Calculations on AgCuF6 (P312) (+1.2% shear strain between [11-20] and [1-100]) with WC yield a net magnetization of 0.00 μB per atom. Calculations on ZnMn2TiO6 (R3) with r2SCANh yield a net magnetization of 0.20 μB per atom. With r2SCAN+rVV10, we obtain for UHICl (R3m) a net magnetization of 0.00 μB per atom. Calculations on Fe1 S6 Ta3 (P6$_3$22) with r2SCAN yield a net magnetization of 0.34 μB per atom. With r2SCAN+U, we obtain for Li1 Mn1 O8 Pu2 (Cmmm) a net magnetization of 0.67 μB per atom. With HSEsol, we obtain for Fe2 Nb1 Te3 (P2$_1$/m) a net magnetization of 0.81 μB per atom. Calculations on Si1 Tc2 Y1 (Cmcm) with r2SCAN+rVV10 yield a net magnetization of 0.00 μB per atom. Calculations on Cu2 P2 U1 (P$\bar{3}$m1) with PBEsol+SOC yield a net magnetization of 0.35 μB per atom. With r2SCAN, we obtain for La5Cu4As4O4Cl2 (I4/mmm) a net magnetization of 0.00 μB per atom. Calculations on Cu1 Hf1 Sc1 (P4/nmm) (in the unit cell of HfTiCu) with vdW-DF2 yield a net magnetization of 0.17 μB per atom. With HSE06, we obtain for Al1 Co2 Zr1 (Pm$\bar{3}$m) a net magnetization of 0.39 μB per atom. Experiment gives Al1 Co2 Zr1 (Fm-3m) a saturation moment per atom of 0.1975 μB. With r2SCAN, we obtain for Fe2 Pd8 Sc1 (C2/m) a net magnetization of 0.71 μB per atom.